DFT results

[r2SCAN] La₂Sn₂O₇ pyrochlore: dominant Raman mode frequency = 292 1/cm, percentage contribution of the strongest mode to the total integrated Raman intensity = 49, absolute Raman efficiency of the dominant peak = 180 ×10⁻⁹ per cm per sr, spectrally integrated Raman efficiency (all bands) = 370 ×10⁻⁹ per cm per sr, average ion-clamped dielectric constant = 4.19
[r2SCAN] magnesium cadmium sulfide (MgCd₂S₃) [Imm2, no. 44]: dominant Raman mode frequency = 88 1/cm, percentage contribution of the strongest mode to the total integrated Raman intensity = 34, absolute Raman efficiency of the dominant peak = 96 ×10⁻⁹ per cm per sr, spectrally integrated Raman efficiency (all bands) = 280 ×10⁻⁹ per cm per sr, average ion-clamped dielectric constant = 4.79
[r2SCAN] zinc selenide (ZnSe): dominant Raman mode frequency = 204 1/cm, percentage contribution of the strongest mode to the total integrated Raman intensity = 100, average ion-clamped dielectric constant = 6.41 [expt.: electronic permittivity = 5.9]
[r2SCAN] paratellurite (TeO₂): dominant Raman mode frequency = 642 1/cm, percentage contribution of the strongest mode to the total integrated Raman intensity = 29, absolute Raman efficiency of the dominant peak = 1300 ×10⁻⁹ per cm per sr, spectrally integrated Raman efficiency (all bands) = 4700 ×10⁻⁹ per cm per sr, average ion-clamped dielectric constant = 5.01 [expt.: electronic permittivity = 5.38 (alpha, tetragonal paratellurite, single crystal, along c, 300 K, FT-IR reflectance)]
[r2SCAN] magnesium zinc oxide (MgZnO₂) [R3̄m, no. 166]: dominant Raman mode frequency = 306 1/cm, percentage contribution of the strongest mode to the total integrated Raman intensity = 73, absolute Raman efficiency of the dominant peak = 43 ×10⁻⁹ per cm per sr, spectrally integrated Raman efficiency (all bands) = 58 ×10⁻⁹ per cm per sr, average ion-clamped dielectric constant = 3.71
[r²SCAN+rVV10 and r²SCAN] barium yttrium copper selenide (BaYCuSe₃) [Cmcm, no. 63]: dominant Raman mode frequency = 57 1/cm, percentage contribution of the strongest mode to the total integrated Raman intensity = 22, absolute Raman efficiency of the dominant peak = 220 ×10⁻⁹ per cm per sr, spectrally integrated Raman efficiency (all bands) = 1000 ×10⁻⁹ per cm per sr, average ion-clamped dielectric constant = 6.76
[r2SCAN] LaTaO4 [Cmc21]: dominant Raman mode frequency = 384 1/cm, percentage contribution of the strongest mode to the total integrated Raman intensity = 12, absolute Raman efficiency of the dominant peak = 130 ×10⁻⁹ per cm per sr, spectrally integrated Raman efficiency (all bands) = 1100 ×10⁻⁹ per cm per sr, average ion-clamped dielectric constant = 4.69 [expt.: LaTaO4 (monoclinic P21/c): electronic permittivity = 4.63 (ceramic, 300 K, infrared reflectivity fit)]
[r²SCAN+rVV10 and r²SCAN] calcium gold fluoride (CaAu₂F₁₂) [C2, no. 5]: dominant Raman mode frequency = 598 1/cm, percentage contribution of the strongest mode to the total integrated Raman intensity = 28, absolute Raman efficiency of the dominant peak = 340 ×10⁻⁹ per cm per sr, spectrally integrated Raman efficiency (all bands) = 1200 ×10⁻⁹ per cm per sr, average ion-clamped dielectric constant = 2.63